Computed values

| Formula | Symmetry | System | Theory | Calculated band gap [eV] | expt. |
|---|---|---|---|---|---|
| Y$_2$AgAl | Pmma | - | r²SCAN | 0.0 | - |
| A15 Nb3Si | Pm-3n | +1.6% uniaxial strain along [001] | GGA-PBEsol | 0.0 | unstrained Nb3Si (Pm-3n): band gap = 0 eV (a metal, no gap) |